Computed values

Calculations on InIrSr (Pnma, No. 62) (spin-unpolarized) with r²SCAN yield a volume per atom of 23.8 Å3/atom.
With r²SCAN, we obtain for InPd₃ (Pm3̄m, No. 221) a volume per atom of 16.0 Å3/atom.
With GGA-PBEsol, we obtain for gallium arsenide (-3% (111) biaxial strain) a volume per atom of 21.7 Å3/atom. When unstrained GaAs (F-43m) is measured, the volume is 22.59 Å³/atom (diffraction).
With r²SCAN+rVV10, we obtain for CsCl-type InY a volume per atom of 26.1 Å3/atom. In experiments on it, the volume is 27.65 Å³/atom (diffraction).
Calculations on ThOTe (P4/nmm) (no spin) with r²SCAN+rVV10 yield a volume per atom of 21.7 Å3/atom. As measured, ThOTe (P4/nmm) has a volume of 21.27 Å³/atom (100 K, diffraction).
With r²SCAN, we obtain for Zn₂Sr (P6/mmm, No. 191) a volume per atom of 25.0 Å3/atom. When Zn2Sr (Imma) is measured, the volume is 24.28 Å³/atom (diffraction).
Calculations on Li₂GeWN₄ (Pmn2₁, No. 31) with r²SCAN yield a volume per atom of 11.7 Å3/atom.
Calculations on PtZrGe (F4̄3m, No. 216) (+1% (111) biaxial strain) with MACE-MPA-0 (machine-learned potential) yield a volume per atom of 20.0 Å3/atom. In experiments on unstrained PtZrGe (Pnma), the volume is 16.91 Å³/atom (295 K, diffraction).
With r²SCAN, we obtain for L10 PtCr a volume per atom of 14.3 Å3/atom.
Calculations on bcc barium (+2.4% [111] uniaxial strain) with GGA-PBEsol yield a volume per atom of 59.4 Å3/atom. Experiment gives unstrained Ba (Im-3m) a volume of 63.44 Å³/atom (300 K, diffraction).
With MACE-MPA-0 (machine-learned potential), we obtain for Mo2C (Pbcn) a volume per atom of 12.4 Å3/atom.
With r²SCAN, we obtain for SnYSbO₆ (Pna2₁, No. 33) a volume per atom of 12.3 Å3/atom.
Calculations on FeSi-type osmium monosilicide with GGA-PBEsol yield a volume per atom of 13.4 Å3/atom. As measured, it has a volume of 13.22 Å³/atom (diffraction).
With PET-OMAD-S (machine-learned potential), we obtain for AgTlY₂ (Fm3̄m, No. 225) a volume per atom of 24.6 Å3/atom.
With r²SCAN, we obtain for SnCdNa₂Te₄ (I4̄, No. 82) a volume per atom of 38.4 Å3/atom.
With r²SCAN, we obtain for Sc2MgH2 (I4/mmm) a volume per atom of 14.6 Å3/atom.
Calculations on CrKCl₃ (Pbam, No. 55) with r²SCAN+U yield a volume per atom of 24.6 Å3/atom.
Calculations on titanium tin carbide MAX phase with GGA-PBEsol yield a volume per atom of 14.6 Å3/atom.
With r²SCAN+rVV10, we obtain for sodium bismuth sulfide (I4₁/amd, No. 141) a volume per atom of 23.0 Å3/atom.
Calculations on Cu₄Zr₃Si₆ (I4/mmm, No. 139) with r²SCAN yield a volume per atom of 14.9 Å3/atom. When Cu4Zr3Si6 (I4/mmm) is measured, the volume is 15.17 Å³/atom (diffraction).
With r²SCAN, we obtain for LaRu3Ga2 (P6/mmm) a volume per atom of 17.7 Å3/atom.
With r²SCAN, we obtain for In₄Pt₅U₂ (P3̄m1, No. 164) (spin-unpolarized) a volume per atom of 20.8 Å3/atom.
Calculations on Sr6SnPbO2 (Fm-3m) with GGA-PBEsol yield a volume per atom of 26.7 Å3/atom.
With GGA-PBE, we obtain for Rh₄BaO₈ (I4/m, No. 87) a volume per atom of 11.9 Å3/atom.
Calculations on Cd3CrTe4 (I-42m) with r²SCAN yield a volume per atom of 34.1 Å3/atom.
With r²SCAN, we obtain for rock-salt calcium sulfide a volume per atom of 23.2 Å3/atom. In experiments on CaS (Fm-3m), the volume is 23.03 Å³/atom (diffraction).
With PET-OMAD-S (machine-learned potential), we obtain for rhombohedral barium titanate (at 2.5 GPa) a volume per atom of 12.5 Å3/atom. Experiment gives BaTiO3 (R3m) at ambient pressure a volume of 12.84 Å³/atom (diffraction).
With r²SCAN+D4, we obtain for C5H4OS2 (P-1) a volume per atom of 12.5 Å3/atom.
With MACE-MPA-0 (machine-learned potential), we obtain for AuLuGe (P6₃mc, No. 186) (at 4 GPa) a volume per atom of 19.4 Å3/atom. Experimentally, AuLuGe (P63mc) at ambient pressure has a volume of 19.68 Å³/atom (diffraction).
Calculations on Ti2AlN (P63/mmc) (-2.4% biaxial strain in the (0001) plane) with PET-OMAD-S (machine-learned potential) yield a volume per atom of 12.4 Å3/atom.
With r²SCAN, we obtain for Co₂Y₃B₂N₃ (I4/mmm, No. 139) a volume per atom of 16.9 Å3/atom.
With PET-OMat-S (machine-learned potential), we obtain for hexagonal cadmium sulfide (+1.5% (0001) biaxial strain) a volume per atom of 26.6 Å3/atom. Measurements on unstrained CdS (P63mc) find a volume of 25.12 Å³/atom (diffraction).